Calculated properties

* CeInPd₂ in P6₃/mmc: DFT-r2SCAN largest spin moment within a sphere 0.95 μB, best other order less best altermagnet -0.7 meV per magnetic atom; vs measured: ordered moment = 0.11 μB (for Ce, In NMR and NQR in the antiferromagnetic state)
* Nb10Sn3Ge3 in Fmm2: DFT-r2SCAN resistivity times mean free path along worst axis 28.9 ×10⁻¹⁶ Ω m²
* N₈Pb₃Si₃ in P6̄, ε_biax = +1.6% in the (0001) plane: DFT-HSE06 volume 14 Å³/atom
* wurtzite GaN in P6₃mc, Fe–Zn defect pair (FeGa–ZnGa): DFT-HSE06 net spin moment (charge 0) 4 μB, net spin moment (charge -1) 5 μB
* AgCuCdSiS4 in I-4, Cd on Ag's site: r2SCAN with HSE06 band edges transition level above valence band (+1/0) 2.08 eV, transition level below conduction band (+1/0) 0.03 eV
* DyHS in P4/nmm: r2SCAN+rVV10 bulk modulus 98 GPa
* FeGe₃Mn₄ in P3̄1m: DFT-r2SCAN elastic constant (C11) 203 GPa, elastic constant (C12) 105 GPa, elastic constant (C13) 27.8 GPa, elastic constant (C33) 248 GPa, elastic constant (C44) 52.0 GPa, elastic constant (C15) 3.5 GPa
* PbSnTe₂ in R3m: r2SCAN+rVV10 and r2SCAN (remark: signs depend on the cell's orientation) piezoelectric strain coefficient (d15) -66.6 pC/N, piezoelectric strain coefficient (d22) 26.9 pC/N, piezoelectric strain coefficient (d31) 9.8 pC/N, piezoelectric strain coefficient (d33) -80.2 pC/N
* MgH₂(100) on SnO₂(110): r2SCAN+rVV10 work of separation 1.67 J/m², shortest distance across 1.77 Å, interface dipole -0.672 eV
* Dy₃NiSi₂ in Pnma: DFT-r2SCAN bulk modulus 85 GPa
* Al₂CuF₂O₇Si₂ in Pnma: r2SCAN+U volume 11 Å³/atom
* Fe₄MnSi₂V in R3̄m, (011̄5) facet: DFT-r2SCAN surface energy 2.6 J/m2
* F₆TiV in R3̄: r2SCAN+U energy above hull 0.0 meV/atom, density 3.19 g/cm³
* LiC₃O₃N₃H₃Cl in R3m: r2SCAN and r2SCAN+rVV10 (remark: signs depend on the cell's orientation) Pockels coefficient (r33) 0.48 pm/V, Pockels coefficient (r51) -0.45 pm/V, Pockels coefficient (r22) 0.24 pm/V, Pockels coefficient (r13) 0.10 pm/V
* Al2Se3 in P3m1: r2SCAN+rVV10 layer thickness between outermost nuclei 6.20 Å, layer strain when freed 0.0 %, layer spacing in the crystal 9.42 Å, shortest contact between layers 3.89 Å
* Zr₇₅Cu₂₅ metallic glass: DFT-r2SCAN (remark: a learned potential made the glass) density 6.874 g/cm³, mean coordination 12.237, mean bond length 3.064 Å, formation energy 0.028 eV/atom